Simulation summary

Cu2NiIn [R3m]
functional: DFT-r2SCAN
net moment: 0.00 μB per atom

rhombohedral elemental phosphorus
functional: r2SCAN+rVV10
net moment: 0.00 μB per atom

LuZnHfN3 [P63mc]
functional: r2SCAN+rVV10
net moment: 0.00 μB per atom

UPTe [I4/mmm]
functional: DFT-r2SCAN
net moment: 0.00 μB per atom
observed: saturation moment per atom = 0.4567 μB (5 K, spontaneous moment from easy-axis magnetisation)

Cu3Au-type PtNi3, +1.2% shear strain between [110] and [001]
functional: DFT-PBEsol
net moment: 0.59 μB per atom
observed: unstrained PtNi3 (Cu3Au type, Pm-3m): saturation moment per atom = 0.415 μB (0 K, ordered state)

MoFe4 [I4/m]
functional: DFT-r2SCAN
net moment: 1.79 μB per atom

FeCo6Pt3 [C2/m]
functional: DFT-r2SCAN
net moment: 1.57 μB per atom

Nb6VRu [I4/mmm]
functional: DFT-r2SCAN
net moment: 0.00 μB per atom

SrCr2P2 [I4/mmm]
functional: DFT-r2SCAN
net moment: 0.00 μB per atom

K4Co7O16 [P21]
functional: vdW-DF2
net moment: 0.41 μB per atom

CaMn2Sn2 [I4/mmm]
functional: PBEsol+SOC
net moment: 0.00 μB per atom

HfCrC [P-62m]
functional: DFT-r2SCAN
net moment: 0.49 μB per atom

FeTiO3 [P-1]
functional: r2SCAN+U
net moment: 0.00 μB per atom

Cs2SrMnI2Br4 [I4/mmm]
functional: DFT (LDA)
net moment: 0.50 μB per atom

ScHf2Zn [I4/mmm]
functional: DFT-r2SCAN
net moment: 0.03 μB per atom

InGaSeS2 [P-3m1]
functional: HSE06+D3
net moment: 0.00 μB per atom